PbMgNpO6 (P-31c) by DFT-r2SCAN → effective mass of electrons 2.70 mₑ
rock-salt MgO by DFT-PBEsol → average ε_∞ 3.246, n_avg (long-wavelength limit, mean over directions) 1.802, birefringence n_∥ − n_⊥ relative to the optic axis 0.000 [observed: electronic permittivity = 2.95 (rocksalt, single crystal, 295 K, infrared reflectance), refractive index = 1.736 (fcc, at 589 nm)]
P-3m1 Ni2In3(0001) on C2/m As2Te3(001) by r2SCAN+rVV10 → shortest film–substrate distance 2.30 angstrom, interface dipole barrier -0.09 eV
orthorhombic NbNiB (niobium nickel boride) (#63) by DFT-r2SCAN → F_vib including zero-point energy at 50 K 62 meV atom⁻¹, F_vib including zero-point energy at 100 K 60 meV atom⁻¹, F_vib including zero-point energy at 200 K 50 meV atom⁻¹, F_vib including zero-point energy at 298 K 32 meV atom⁻¹, F_vib including zero-point energy at 600 K -60 meV atom⁻¹, F_vib including zero-point energy at 1000 K -237 meV atom⁻¹